DFT results

GLLB-SC predicts that Ba2Se2Te (I4/mmm, No. 139) has a calculated bandgap energy of 2.30 eV.
HSE06 hybrid DFT gives Hg2K3O6Sb (C2/m, No. 12) a calculated bandgap energy of 2.74 eV.
HSE06 hybrid DFT predicts that AgAsIn2Te2 (Cc, No. 9) has a calculated bandgap energy of 0.64 eV.
r2SCAN+U gives CdMn3O8Ti2 (P222_1, No. 17) a calculated bandgap energy of 2.28 eV.
HSE06 hybrid DFT gives Mg3HgSe4 (Pmn21) a calculated bandgap energy of 2.57 eV.
HSE06 hybrid DFT predicts that CsCuLiP (R3m, No. 160) has a calculated bandgap energy of 0.22 eV.
HSE06 hybrid DFT predicts that AtCl5Zr2 (Amm2, No. 38) has a calculated bandgap energy of 0.83 eV.
HSE06 hybrid DFT gives W2Nb2CN (P3m1) a calculated bandgap energy of 0.00 eV.
revPBE+D3 gives full-Heusler Ru2SiTi a calculated bandgap energy of 0.00 eV. Measurements on Ru2SiTi (Fm-3m) find a band gap of 0.24 eV (polycrystal).
HSE06 hybrid DFT predicts that OS7Sn4 (R3, No. 146) has a calculated bandgap energy of 0.00 eV.
HSE06 hybrid DFT predicts that F4H3NZr (P-1, No. 2) has a calculated bandgap energy of 6.81 eV.
HSE12+SOC predicts that Ge3Ir2Pd (P4/mmm, No. 123) has a calculated bandgap energy of 0.00 eV.